Computed values

We ran r2SCAN+U on FeSeO4·H2O [C2/c] and found that its calculated VBM–CBM gap is 2.35 eV.

We ran hybrid DFT (HSE06) on SrMn2As2 [I4/mmm] and found that its calculated VBM–CBM gap is 1.04 eV.

When Lu3Mn3Ga2Si [P-62m] is calculated with DFT (r2SCAN), the calculated VBM–CBM gap is 0.00 eV.

When the (001) surface of Sr2Rh3Sb4 [Fmmm] (6.6 Å film) is calculated with hybrid DFT (HSE06), the calculated VBM–CBM gap is 0.00 eV.

When a randomly substituted solid solution of MgTe0.896Se0.104 [P63mc] is calculated with hybrid DFT (HSE06), the calculated VBM–CBM gap is 3.25 eV.

When pyrochlore Nd2Hf2O7 is calculated with DD-r2SCANH (remark: 4f levels left out), the calculated VBM–CBM gap is 6.48 eV. In experiments on it, the band gap is 5.0 eV (single crystal, ultraviolet absorption).

When CaZn2GaAl [F222] is calculated with DFT (PBEsol), the calculated VBM–CBM gap is 0.00 eV.

We ran G0W0 with spin-orbit coupling on K7LiPb8O12 [R3] and found that its calculated VBM–CBM gap is 2.54 eV.

When Na3Ba(O2)4 [I4/mmm] is calculated with hybrid DFT (HSE06), the calculated VBM–CBM gap is 0.00 eV.

When Mg2HfO4 [C2/m] (-0.75% biaxial strain in the (100) plane) is calculated with r2SCAN50, the calculated VBM–CBM gap is 8.80 eV.

When WO3 [P-421m] (+1.5% biaxial strain in the (001) plane) is calculated with DFT (PBEsol) (remark: doubtful), the calculated VBM–CBM gap is 1.60 eV. Measurements on unstrained WO3 (P21/c) find a band gap of 2.7 eV.

When Ag2Co2US6 [C2/m] is calculated with hybrid DFT (HSE06), the calculated VBM–CBM gap is 0.51 eV.

When YAuSe2 [R-3m] (on the lattice of YAuS2) is calculated with GW (G0W0@HSE06), the calculated VBM–CBM gap is 2.53 eV.

We ran vdW-DF3-opt1 on Ba2SrBr6 [P-62m] and found that its calculated VBM–CBM gap is 3.50 eV.

When Mg3Cu4Ge4 [Immm] is calculated with DFT (r2SCAN), the calculated VBM–CBM gap is 0.00 eV.

When LaBr3 [R-3] is calculated with r2SCAN+D3(BJ), the calculated VBM–CBM gap is 4.31 eV. Experimentally, LaBr3 (P63/m) has a band gap of 5.9 eV.

When AlN [F-43m] (at 3 GPa) is calculated with hybrid DFT (HSE06), the calculated VBM–CBM gap is 4.65 eV. Experiment gives AlN (zincblende, F-43m) at ambient pressure a band gap of 5.34 eV.

When NpCl2F5 [P-1] is calculated with hybrid DFT (HSE06), the calculated VBM–CBM gap is 1.76 eV.

We ran DFT (r2SCAN) on Ni2Rh5 [I4/mmm] and found that its calculated VBM–CBM gap is 0.00 eV.

When MgAg2SiTe4 [I-4] is calculated with hybrid DFT (HSE06), the calculated VBM–CBM gap is 1.80 eV.

We ran DFT (LDA) on MgHfPd2 [Fm-3m] and found that its calculated VBM–CBM gap is 0.00 eV.

We ran hybrid DFT (HSE06) on Rb2Pb2S3 [C2/c] and found that its calculated VBM–CBM gap is 2.32 eV.

We ran HSE06+D3 on WSe2 [P-6m2] (under biaxial strain of +1.5% in the (0001) plane) and found that its calculated VBM–CBM gap is 1.58 eV. In experiments on WSe2 (P63/mmc), the band gap is 1.2 eV (n-type).

We ran DD-r2SCANH with spin-orbit coupling on Li3Cd2SbO6 [Fddd] and found that its calculated VBM–CBM gap is 4.09 eV.